When a Eu-on-Ga substitution in GaAl3As4 [P-43m] (optimal growth conditions for forming the defect) is calculated with r2SCAN with HSE06 band edges, the formation energy E_f of the defect with charge +2 for a Fermi level at the top of the valence band is 2.97 eV, the formation energy E_f of the defect with charge 0 for a Fermi level at the top of the valence band is 2.41 eV and the formation energy E_f of the defect with charge -1 for a Fermi level at the top of the valence band is 3.30 eV.

When Ni6SnTeSe [I4mm] is calculated with r2SCAN meta-GGA, the Se atomic magnetic moment μ(Se) is 0.03 μ_B.

When amorphous Al0.72Si0.18Y0.1Ox is calculated with r2SCAN+rVV10 (remark: a learned potential made the glass), the mass per unit volume is 3.272 g/cm3, the tensile modulus is 129.627 GPa, the average cation coordination number is 4.709, the mean bond length ⟨d⟩ is 1.857 Å and the formation energy E_f is -3.234 eV atom⁻¹.

When K2Fe2Cl7 [C2/m] is calculated with r2SCAN+U+rVV10, the electron m* (∥ a) is 19 mₑ.

When C5H9NSe3S [P1] is calculated with PBEsol+D3(BJ), the average volume per atom is 11.6 Å³ per atom.

We ran r2SCAN+rVV10 and r2SCAN on FeTa2S6 [Cm] and found that its wavenumber ν̃ of the most intense IR line is 181 cm⁻¹, its band strength A of the most intense IR absorption is 312 km/mol, its IR intensity summed over all modes is 1253 km/mol and its largest ωLO among the polar modes is 414 cm⁻¹.

We ran r2SCAN with HSE06 band edges on interstitial Li in beta-calcium nitride (optimal growth conditions for forming the defect) and found that its formation energy E_f of the defect with charge +1 for a Fermi level at the top of the valence band is -0.16 eV and its formation energy E_f of the defect with charge 0 for a Fermi level at the top of the valence band is 1.53 eV.

We ran r2SCAN meta-GGA on KAg2 [P63/mmc] and found that its Fermi-level DOS projected onto Ag 4d orbitals (per eV per Ag atom) is 0.023.

When NaRuBi2O6 [R3] is calculated with DFT (PBEsol), the density of states within about 0.4 eV of the Fermi energy is 0.498 states/eV per atom.

When LiGa(SeO3)2 [I-42d] is calculated with r2SCAN meta-GGA, the rms vibrational amplitude of lithium in the c direction at 298 K is 0.120 Å, the 298 K rms displacement ⟨u_⊥c²⟩^(1/2) of lithium atoms is 0.171 Å, the rms vibrational amplitude of gallium in the c direction at 298 K is 0.077 Å, the 298 K rms displacement ⟨u_⊥c²⟩^(1/2) of gallium atoms is 0.083 Å, the rms vibrational amplitude of selenium in the c direction at 298 K is 0.086 Å and the 298 K rms displacement ⟨u_⊥c²⟩^(1/2) of selenium atoms is 0.087 Å.

When Al5P3As2 [R3m] (biaxial ε∥ = -2.4%, (0001) plane) is calculated with DFT (PBEsol), the average volume per atom is 20.7 Å³ per atom.

When FeSi4P4 [P1] is calculated with r2SCAN meta-GGA, the conduction-band effective mass at 24° from the c axis is 0.30 mₑ, the effective mass of conduction electrons along a direction inclined 47° to the reciprocal lattice vector a* is 0.72 mₑ and the electron effective mass at 23° from the normal to the ac plane is 3.2 mₑ.

We ran r2SCAN with the coupling to phonons on TiVC2 [Fd-3m] and found that its Sommerfeld constant from r2SCAN with any spin-orbit coupling correction included is 5.62 mJ/(mol K²).

When holes in SrNb2O6 [P21/c] is calculated with r2SCAN with spin–orbit coupling (remark: The holes are so heavy that they may hop rather than move in bands, which the calculation assumes), the thermopower at 600 K for a doping level of 1e+18 cm⁻³ is 825 μV/K, the thermopower at 600 K for a doping level of 1e+19 cm⁻³ is 627 μV/K, the thermopower at 600 K for a doping level of 1e+20 cm⁻³ is 428 μV/K and the thermopower at 600 K for a doping level of 1e+21 cm⁻³ is 229 μV/K.

We ran r2SCAN meta-GGA on a defect pair of interstitial H and a W-on-Hf substitution in HZO [Pc] (ordered alloy phase) and found that its Eb (energy released on pairing) for (W_Hf-H_i)⁺³ formed from W_Hf⁺² + H_i⁺¹ is -0.24 eV, its Eb (energy released on pairing) for (W_Hf-H_i)⁺² formed from W_Hf⁺¹ + H_i⁺¹ is -0.08 eV, its Eb (energy released on pairing) for (W_Hf-H_i)⁺¹ formed from W_Hf⁰ + H_i⁺¹ is 0.13 eV, its Eb (energy released on pairing) for (W_Hf-H_i)⁰ formed from W_Hf⁺¹ + H_i⁻¹ is 0.88 eV, its Eb (energy released on pairing) for (W_Hf-H_i)⁻¹ formed from W_Hf⁰ + H_i⁻¹ is 0.22 eV and its Eb (energy released on pairing) for (W_Hf-H_i)⁻² formed from W_Hf⁻¹ + H_i⁻¹ is 0.47 eV.

We ran r2SCAN with spin–orbit coupling on rubidium difluorophosphate [Pnma] and found that its magnitude of the valence-band spin splitting is 0.00 meV, its valence-band spin-splitting coefficient α is 0.00 eV Å, its SOC-induced conduction-band spin splitting is 0.00 meV and its conduction-band spin-splitting coefficient α is 0.00 eV Å.

We ran r2SCAN meta-GGA on KMnS2 [I-4m2] and found that its crystal density is 2.83 g/cm3, its E_compound − E_competing phases is 120 meV per atom, its E_coh is 3.56 eV atom⁻¹ and its DOS at EF is 0.41 per eV per atom.

When MgZr5Sn3 [P63/mcm] is calculated with r2SCAN meta-GGA, the elastic stiffness constant C11 is 184 GPa, the elastic stiffness constant C12 is 91.3 GPa, the elastic stiffness constant C13 is 47.1 GPa, the elastic stiffness constant C33 is 210 GPa and the elastic stiffness constant C44 is 36.9 GPa.

When PbCrO(BO3) [Pnma] is calculated with r2SCAN+U, the root mean square displacement (RMSD) of B along the crystallographic a axis at 298 K is 0.081 Å, the root-mean-square displacement of boron atoms along b at 298 K is 0.066 Å, the rms vibrational amplitude of boron in the c direction at 298 K is 0.075 Å, the root mean square displacement (RMSD) of O along the crystallographic a axis at 298 K is 0.096 Å, the root-mean-square displacement of oxygen atoms along b at 298 K is 0.068 Å and the rms vibrational amplitude of oxygen in the c direction at 298 K is 0.084 Å.

We ran HSE06 hybrid DFT on Cs3BaCa2H9 [P-3m1] and found that its computed band gap is 3.76 eV.

We ran HSE06 hybrid DFT on SrZn2Sb2 [Amm2] and found that its computed band gap is 0.00 eV. Experiment gives SrZn2Sb2 (P-3m1) a band gap of 0.27 eV (polycrystal, thermal gap from the Seebeck maximum).

We ran HSE06+BSE on bismuth tantalate [Cmcm] and found that its Eb^exc of the direct-exciton ground state is 0.718 eV, its reflectivity at 589 nm is 14.50 % and its refractive index at 589 nm is 2.230.

We ran r2SCAN+U with spin–orbit coupling on electron carriers in CoAsO4 [I41md] and found that its (S²σ/τ)_max at T = 300 K is 19 ×10¹⁰ W/(m K² s), its (S²σ/τ)_max at T = 600 K is 46 ×10¹⁰ W/(m K² s) and its (S²σ/τ)_max at T = 900 K is 58 ×10¹⁰ W/(m K² s).

When AuScGeS3 [Cmcm] is calculated with HSE06 hybrid DFT, the computed band gap is 1.14 eV.

We ran r2SCAN+rVV10 on SrSnAs [P4/nmm] and found that its computed band gap is 0.00 eV.

We ran r2SCAN+rVV10 on Rb4AgPu3S8 [R-3m] and found that its saturation magnetic polarisation Js is 0.35 T and its spin polarization at the Fermi level is 100 %.

When the (001) face of Nb2RuPtSn2 [I-42d] (terminated by half a plane of RuPt over Nb2Sn2, from the bulk band edges) is calculated with r2SCAN meta-GGA, the surface ionization potential (IP) is 4.67 eV.

When CuMnPtS4 [Imma] is calculated with r2SCAN meta-GGA, the density of states at the Fermi level with spin-orbit coupling is 0.08 per eV per atom and the cohesive energy per atom with spin-orbit coupling (SOC) is 4.05 eV atom⁻¹.

When Cd2AsBr [I-42d] is calculated with HSE06 hybrid DFT, the computed minimum direct energy gap is 1.45 eV and the computed band gap including spin-orbit coupling is 1.37 eV.

We ran r2SCAN meta-GGA on EuMgGa3 [I-4m2] and found that its formation enthalpy is -0.50 eV atom⁻¹.

When C4H5IN4O2 [P-1] is calculated with r2SCAN with spin–orbit coupling, the magnitude of the valence-band spin splitting is 0.00 meV, the valence-band spin-splitting coefficient α is 0.00 eV Å, the SOC-induced conduction-band spin splitting is 0.00 meV and the conduction-band spin-splitting coefficient α is 0.00 eV Å.

We ran rev-vdW-DF2 on gray arsenic [R-3m] and found that its bulk modulus B0 is 46 GPa. When it is measured, the bulk modulus is 63.1 GPa (298 K).